Calculated properties

rhombohedral SnGeBi2Te5 in R3m, no. 160, Cu_Sn center, 1 in 4 | HSE06 hybrid DFT | theoretical widest gap near the Fermi level: 0.477 eV | theoretical gap between filled and empty levels: 0.000 eV
monoclinic Hf3Se4Te2 in C2/m, no. 12, neutral Se_i center, 27-atom cell | r2SCAN+D3(BJ) | theoretical widest gap near the Fermi level: 0.457 eV | theoretical gap between filled and empty levels: 0.457 eV
orthorhombic ScAl3N4 in Amm2, no. 38 | DD-r2SCANH | theoretical widest gap near the Fermi level: 4.841 eV | theoretical gap between filled and empty levels: 4.841 eV
Y3Sc2InN6 in P2/m, neutral In-on-Sc antisite, 24-atom cell | GW (G0W0@PBE) | theoretical widest gap near the Fermi level: 1.379 eV | theoretical gap between filled and empty levels: 1.379 eV
BaWN3 in P1, O substituting for N (site 5 of 6), 1 in 18 | DD-r2SCANH | theoretical widest gap near the Fermi level: 1.509 eV | theoretical gap between filled and empty levels: 1.509 eV | net spin moment of the cell: 1 μB | largest spin moment on one atom: 0.257 μB
rhombohedral Y6IrO12 in R-3, no. 148, Lu_Y center, 1 in 12 | r2SCAN50 (remark: doubtful) | theoretical widest gap near the Fermi level: 5.681 eV
orthorhombic Cu2GaAlO4 in Pmma, no. 51, neutral V_Ga center, 32-atom cell | SCAN+rVV10 | theoretical widest gap near the Fermi level: 1.262 eV | theoretical gap between filled and empty levels: 0.000 eV; vs measured: undoped CuAl0.5Ga0.5O2 (alloy, R-3m): band gap 2.84 eV (optical absorption)
wurtzite BeO | LAK | theoretical widest gap near the Fermi level: 9.005 eV | theoretical gap between filled and empty levels: 9.005 eV; vs measured: band gap 10.6 eV (wurtzite)
monoclinic Li3TaO4 in P2/c, no. 13, Pt_Li center (site 3 of 3), 1 in 12 | SCAN+rVV10 (remark: doubtful) | theoretical widest gap near the Fermi level: 1.215 eV; vs measured: undoped Li3TaO4 (alloy, Fm-3m): band gap 4.65 eV
monoclinic Al6PAs3Sb2 in Pm, no. 6 | mBJ | theoretical widest gap near the Fermi level: 1.465 eV | theoretical gap between filled and empty levels: 1.465 eV
monoclinic K2P2O5F2 in C2/c, no. 15 | HSE06 hybrid DFT | theoretical widest gap near the Fermi level: 6.947 eV | theoretical gap between filled and empty levels: 6.947 eV
monoclinic Ba2Sn3S8 in C2/m, no. 12, neutral V_S center (site 1 of 3), 26-atom cell | HSE06 hybrid DFT | theoretical widest gap near the Fermi level: 1.445 eV | theoretical gap between filled and empty levels: 1.445 eV